compound & symmetry & system & theory & remark & result & experimental value \\
\hline
orthorhombic yttrium indium oxide & - & under biaxial strain of +1.6% in the (010) plane, other dimensions fixed & r²SCAN+D3(BJ) & without LO-TO splitting & highest zone-center phonon frequency 598 cm-1 & unstrained YInO3 (P63cm): highest zone-centre phonon = 611 cm⁻¹ (powder, 295 K, Raman) \\
HfRhCu & Cmcm, no. 63 & - & r²SCAN & - & mean Bader basin volume (Hf) 13.6 Å³; mean Bader basin volume (Rh) 20.3 Å³; mean Bader basin volume (Cu) 13.5 Å³ & - \\
SrZnCr(PO$_4$)$_2$ & P-1, no. 2 & - & r²SCAN+U & - & bulk over shear modulus 2.09; longitudinal sound speed 5.87 km/s; transverse sound speed 3.17 km/s; mean sound speed 3.54 km/s; Debye temperature 461 K; minimum lattice thermal conductivity 1.3 W/(m K) & - \\
C$_{10}$H$_{12}$I$_4$N$_2$Pb & P2$_1$/c, no. 14 & - & r²SCAN+rVV10 & - & hole density of states mass 0.62 m_e; effective density of valence states at 300 K 1.2e+19 per cm³; distance to the next valence band 0.22 eV & - \\
BiPtO$_3$ & P2$_1$/m, no. 11 & - & r²SCAN shifted to the HSE06 gap & - & calculated onset above band gap 0.37 eV; onset of direct absorption at 10 per μm 2.77 eV; direct absorption at 589 nm 0.064 per μm; efficiency of an ideal solar cell 0.5 μm thick by direct absorption 13.7 % & - \\
SmCuSi & P6$_3$/mmc, no. 194 & (0001) surface plane, CuSi termination above Sm and, on the other side, Sm termination above CuSi & r²SCAN & - & mean surface energy 1.77 J/m²; mean tensile surface stress averaged over directions 1.9 N/m & - \\
Ni(SCN)$_2$ (nickel thiocyanate) & C2/m, no. 12 & - & r²SCAN+rVV10 & - & vibrational free energy (50 K) 91 meV/atom; vibrational free energy (100 K) 89 meV/atom; vibrational free energy (200 K) 79 meV/atom; vibrational free energy (298 K) 61 meV/atom; vibrational free energy (600 K) -27 meV/atom; vibrational free energy (1000 K) -196 meV/atom & - \\
Ti$_3$S$_5$Se & Cm, no. 8 & - & r²SCAN+D3(BJ) & - & lowest optical phonon at the zone centre (negative if imaginary) 80.45 cm⁻¹ & - \\
tetragonal silicon disulfide & - & S-site vacancy (V$_{S}$) & r²SCAN with HSE06 band edges & - & unpaired electrons (charge +2) 0.00; unpaired electrons (charge 0) 0.00; unpaired electrons (charge -1) 1; unpaired electrons (charge -2) 0.00 & - \\
Na$_2$HAt & P4/nmm, no. 129 & - & r²SCAN & - & volume 25.0 Å³/atom & - \\
CdAl$_4$P$_4$Se & R3m, no. 160 & - & PBEsol & - & static dielectric constant 10.7 & - \\
MoCo2Al & P4/mmm & neutral Al vacancy, 32-atom cell, from the pure elements & PET-OMat-S (machine-learned potential) & - & formation energy 2.96 eV & - \\
TiSn$_6$F$_{16}$ & C2/c, no. 15 & - & r²SCAN+rVV10 & - & bulk over shear modulus 1.82; longitudinal sound speed 2.95 km/s; transverse sound speed 1.66 km/s; mean sound speed 1.85 km/s; Debye temperature 219 K; minimum lattice thermal conductivity 0.55 W/(m K) & - \\
ZrPO$_4$ & Cm, no. 8 & T = 300 K & r²SCAN & - & lattice thermal conductivity (a) 5.8 W/(m K); lattice thermal conductivity (b) 7.8 W/(m K); lattice thermal conductivity (c) 4.6 W/(m K) & - \\
orthorhombic copper germanate & Pmma, no. 51 & - & r²SCAN+rVV10 and HSE06 & - & static dielectric constant 6.8 & - \\
Sr$_2$CaBi$_2$ & Ibam, no. 72 & - & r²SCAN shifted to the HSE06 gap+SOC & - & calculated onset above band gap 0.36 eV; onset of direct absorption at 10 per μm 1.57 eV; direct absorption at 589 nm 30 per μm; efficiency of an ideal solar cell 0.5 μm thick by direct absorption 15.6 % & - \\